{"compound": "ordered Sr3Si0.5Ge0.5O", "space_group": "P4/mmm, tetragonal", "method": "DFT-HSE06", "theoretical smallest valence-to-conduction band gap at the same k-point [eV]": 0.258, "G_VRH [GPa]": 41.69, "modulus of elasticity (Hill average) [GPa]": 98.23, "elastic stiffness coefficient c11 [GPa]": 107.9, "elastic stiffness coefficient c12 [GPa]": 22.34, "elastic stiffness coefficient c13 [GPa]": 22.34}
{"compound": "In2Ti2O7", "space_group": "C2/m, monoclinic", "system": "biaxially strained by -3% in the (001) plane, cell otherwise fixed", "method": "CAM-B3LYP+SOC", "theoretical smallest valence-to-conduction band gap at the same k-point [eV]": 8.283, "strain energy per atom [meV atom⁻¹]": 29.41, "mean in-plane stress (negative in compression) [GPa]": -12.20}
{"compound": "LiNb3O8", "space_group": "Cm", "system": "at 8 GPa", "method": "DFT-HSE06", "theoretical smallest valence-to-conduction band gap at the same k-point [eV]": 4.090, "observed": "LiNb3O8 (P21/c) at ambient pressure: band gap 3.89 eV (powder, optical absorption edge)"}
{"compound": "Th3P4-type Zr3N4", "system": "(110) in-plane biaxial strain of +0.5%", "method": "DD-RSH-CAM", "theoretical smallest valence-to-conduction band gap at the same k-point [eV]": 1.518, "observed": "unstrained Zr3N4 (cubic (c-Zr3N4), I-43d): band gap 1.6 eV"}